First-principles data

We ran DFT (r2SCAN) on trigonal Lu₂Pd₃Ga [P-3m1, #164] and found that its root-mean-square Fermi speed ⟨v_F²⟩^(1/2) is 5.99 10⁵ m/s, its ωp,a is 4.91 eV, its plasma frequency for light polarized along b is 4.91 eV and its c-axis plasma energy ħω_p is 5.53 eV.

When a (100) slab of tetragonal CaNiAsN [P4/nmm, #129] (5.5 Å film) is calculated with rVV10, the DOS within ~0.2 eV of EF is 0.371 states/eV per atom.

We ran DFT (r2SCAN) on monoclinic CsK₃Zn₂Sn₂ [Pm, #6] and found that its effective mass of electrons along the crystallographic b axis is 0.55 m_0, its electron mass 5° off the [10−1] direction is 0.79 m_0 and its electron mass 11° off the [101] direction is 1.9 m_0.

We ran DFT (PBEsol) on tetragonal RuRh₂Zn [P4/mmm, #123] and found that its direction-averaged ρλ is 8.303 10⁻¹⁶ Ω m², its basal-plane ρλ is 7.130 10⁻¹⁶ Ω m², its ρ0λ along c is 12.37 10⁻¹⁶ Ω m², its VRH Poisson's ratio is 0.269, its polycrystalline longitudinal sound velocity is 6.053 km s⁻¹ and its S-wave velocity of the polycrystalline material is 3.405 km s⁻¹.

We ran r2SCAN+rVV10 on a-Si₁₁B₂₆C₅₄N₉ (at.%, 2.165 g/cc) (remark: a learned potential made the glass) and found that its pressure P is -2.5 GPa.

We ran r2SCAN+rVV10 on orthorhombic Ra(NH₃)₂(BH₄)₂ [Pnc2, #30] and found that its in-plane electron mass is 0.62 m_0, its me* (DOS) is 0.59 m_0, its CB effective density of states at room temperature is 1.1e+19 per cm³, its energy distance from the lowest conduction band to the next is 0.70 eV, its hole mass is 2.2 m_0 and its hole effective mass parallel to the layers is 3.0 m_0.

We ran DFT (r2SCAN) on orthorhombic CsCuFe₂Se₄ [Pma2, #28] and found that its bulk modulus B is 20 GPa.

When Ag2HgSI2 [Cmc21] is calculated with r2SCAN+rVV10, the spontaneous electric polarisation (Ps) is 11.0 μC/cm², the upper-bound estimate of the polarization reversal barrier Eb is 12.7 meV per atom, the upper bound on the polar well depth is 12.7 meV per atom, the upper limit of the intrinsic coercive field is 9.4 MV/cm and the energy difference ΔE (non-polar reference minus polar structure) is 12.7 meV per atom.

When rhombohedral Cs₄HgP₂ [R-3m, #166] is calculated with GAM, the lowest zone-center optical phonon frequency (negative if imaginary) is 36.76 1/cm.

We ran DFT (r2SCAN) on Hg2ZnS3 [Cmc21] and found that its averaged Hg self-IFC is 66 N/m, its averaged Zn self-IFC is 103 N/m and its averaged S self-IFC is 124 N/m.

When Ti5Fe4In [P4/mmm] is calculated with DFT (r2SCAN), the In-site Vzz is -5.70 ×10²¹ V/m², the η of the EFG at In is 0.00, the magnitude of the In quadrupole coupling constant is 106 MHz and the highest NQR transition frequency for In is 17.7 MHz.

We ran DFT (r2SCAN) on trigonal MgNpRuO₆ [P-31c, #163] and found that its density ρ is 7.18 g/cm^3 and its atomisation energy per atom is 5.62 eV/atom.

When CsBa2PuO5 [Immm] is calculated with DFT (r2SCAN), the minimum plutonium–oxygen bond distance d_min is 2.13 angstrom, the minimum barium–oxygen bond distance d_min is 2.61 angstrom and the minimum cesium–oxygen bond distance d_min is 3.34 angstrom.

When Cs2CaMn2Te4 [C2/m] (+2.4% biaxial strain in the (010) plane) is calculated with DFT (r2SCAN), the highest spin magnetic moment among all atomic sites is 4.322 Bohr magnetons, the E_strained − E_unstrained is 4.993 meV per atom and the ⟨σ∥⟩ (tension positive) is 0.903 GPa.

We ran r2SCAN with HSE06 band edges on H in an interstitial position (Hᵢ) in orthorhombic La₂Ta₃O₈S₂ [Pnnm, #58] (in the growth that favours it most) and found that its defect formation energy E^f for a mid-gap Fermi level is 1.52 eV.

We ran WC on trigonal InMnVF₆ [P312, #149] and found that its magnetic moment is 0.8 Bohr magnetons per atom.

When TiV3O9 [C2/c] is calculated with DFT (r2SCAN), the net magnetization is 0.058 T and the P(EF) is 97 %.

We ran r2SCAN+U and HSE06 on monoclinic VAs₂O₇ [P2₁, #4] and found that its largest longitudinal component of the piezoelectric stress tensor in any direction is 0.38 C/m², its largest longitudinal piezoelectric charge coefficient is 5.5 pC/N, its largest shear component of the piezoelectric strain tensor is 13.1 pC/N, its absolute value of the hydrostatic piezoelectric modulus dh is 3.7 pC/N, its maximum longitudinal g coefficient is 59.5 mV m/N and its max. thickness-mode k² is 1.5 %.

When orthorhombic SrLa₃Mg₄ [Pmmm, #47] is calculated with DFT (r2SCAN), the bulk modulus B is 30 GPa.

We ran DFT (r2SCAN) on PbGe4O9 [C2] and found that its bulk modulus B is 119 GPa.

When orthorhombic LiCu₂O₂ [Pnma, #62] is calculated with hybrid DFT (HSE06), the largest sphere-integrated Cu moment magnitude is 0.70 Bohr magnetons and the largest sphere-integrated O moment magnitude is 0.15 Bohr magnetons. Experimentally, it has an ordered moment of 0.85 μB (for Cu, give or take 0.15, the largest in an elliptical helix, the least 0.45 μB, at 12 K, by NMR and neutron diffraction, on a single crystal).

We ran r2SCAN + SOC on orthorhombic Li₅AlO₄ (pentalithium aluminate) [Pmmn, #59] and found that its r²SCAN energy gap with spin-orbit interaction is 5.76 eV.

We ran hybrid DFT (HSE06) on a (001) slab of alpha-dimagnesium tricarbide (5.6 Å film) and found that its E_vac − E_VBM is 3.8 eV.

We ran r2SCAN + SOC on hexagonal Sr₃Ca₃As₄P₂ [P-62m, #189] (remark: The undoped crystal's own electrons and holes change the coefficient by 10 μV/K or more up to 10¹⁹ per cm³ at 600 K and up to 10²⁰ at 900 K, and the second set's often at heavier doping and lower temperature too. Those values, of which some even have their sign reversed, hang on the gap, and on giving electrons and holes the same relaxation time. r2SCAN usually makes a gap too narrow. HSE06 gives these bands a gap of 0.65 eV) and found that its intrinsic Seebeck coefficient at room temperature is -309 μV/K, its intrinsic Seebeck coefficient at 600 K is -211 μV/K and its intrinsic Seebeck coefficient at 900 K is -179 μV/K.

When orthorhombic Ni₄Pd₂Pt [Cmmm, #65] is calculated with DFT (r2SCAN), the partial DOS of Ni 3d states at EF per eV and Ni atom is 0.93, the partial DOS of Pd 4d states at EF per eV and Pd atom is 0.57 and the partial DOS of Pt 5d states at EF per eV and Pt atom is 0.46.

When rhombohedral Sc₆WO₁₂ [R-3, #148] is calculated with hybrid DFT (HSE06), the ε_inf is 4.40, the refractive index is 2.10, the birefringence is 0.044, the sub-gap reflectivity R is 0.126 and the electronic contribution to the polarizability is 27.3 Å³ per formula unit.

When rhombohedral Ba₂Pt₂Al [R-3m, #166] is calculated with r2SCAN+rVV10, the formation energy is -0.8 eV/atom.

We ran DFT (r2SCAN) on SmCdGa [P-62m] and found that its Sm phonon band center is 100 1/cm, its Cd phonon band center is 99 1/cm and its Ga phonon band center is 142 1/cm.

When triclinic Sn(PO₄)(OH) [P-1, #2] is calculated with DFT (r2SCAN), the formation energy is -2.0 eV/atom.

When marinite Li₂Fe(SO₄)₂ is calculated with r2SCAN+U, the Li RMS displacement per axis at 298 K is 0.123 angstrom, the Fe RMS displacement per axis at 298 K is 0.090 angstrom, the S RMS displacement per axis at 298 K is 0.084 angstrom and the O RMS displacement per axis at 298 K is 0.111 angstrom.

When trigonal Al₂AsSb [P3m1, #156] is calculated with PET-OMAD-S (machine-learned potential), the volume per atom is 26 Å³ per atom.

When orthorhombic Ca₃Cu₃Zn [Cmcm, #63] is calculated with DFT (r2SCAN), the colour parameter L* is 89, the a* is -3, the b* value is 11 and the CIELAB chroma is 12.